Simulation summary

cubic MgO (magnesium oxide) [Fm-3m, cubic], -2.4% isotropic strain within the (111) plane; HSE06; calculated smallest direct gap: 6.758 eV; vs experiment: unstrained MgO (Fm-3m): band gap 7.8 eV (direct)
tetragonal MgZn2O3 [I-4m2, tetragonal]; HSE06@PBE; calculated smallest direct gap: 3.245 eV; vs experiment: MgZn2O3 (alloy, P63mc): band gap 3.99 eV (film, optical transmission)